DFT results

Q: What does a hybrid's calculation of manganese's light (HSE06 ΔSCF on r²SCAN+U's structure, scaled to measurement) give for LiZn2GaSe4 (I-42m)?
A: The Mn²⁺ emission energy is 2.101 eV.

Task: estimate the a hybrid's calculation of manganese's light (HSE06 ΔSCF on r²SCAN+U's structure, scaled to measurement) result for 1:2 ordered perovskite barium magnesium tantalum oxide.
Answer: Mn²⁺ emission energy 1.81 eV

Q: What does a hybrid's calculation of manganese's light (HSE06 ΔSCF on r²SCAN+U's structure, scaled to measurement) give for KCaY(PO4)2 (P6_4) (ion: Mn2+)?
A: The Mn²⁺ emission energy is 2.17 eV.

Q: What does a hybrid's calculation of manganese's light (HSE06 ΔSCF on r²SCAN+U's structure, scaled to measurement) give for NaLiCaZrF8 (C2)?
A: The Mn²⁺ emission energy is 2.4 eV.